First-principles data

According to DFT (r2SCAN), CrCoRh2 [Pmmm] has a mean Bader basin volume V<sub>Bader</sub> of Cr of 9.9 Å^3, a mean Bader basin volume V<sub>Bader</sub> of Co of 10.7 Å^3 and a mean Bader basin volume V<sub>Bader</sub> of Rh of 15.9 Å^3.
At the DFT (r2SCAN) level, Cu<sub>2</sub>GaAlSe<sub>2</sub>S<sub>2</sub> [C2] shows a n(Se 4p) per atom summed over filled states of 4.7, a mean energy of the filled selenium 4p states measured from the valence band edge of -3.73 eV, a n(S 3p) per atom summed over filled states of 4.8 and a mean energy of the filled sulfur 3p states measured from the valence band edge of -4.35 eV.
Experimentally, P (Cmce) at ambient pressure has a volume of 19.03 Å³/atom (293 K, diffraction). At the r²SCAN+D3(BJ) level, phosphorus (P) [Pa-3] (at 4.5 GPa) shows an atomic volume of 13.6 Å3/atom.
According to G₀W₀@r²SCAN, La2(N3)NF2 [C2/m] (start: r²SCAN) has a min. E<sub>g</sub>^dir (G0W0, r2SCAN start) of 3.94 eV and a direct QP gap minus fundamental QP gap (G_0W_0 from r2SCAN) of 0.00 eV.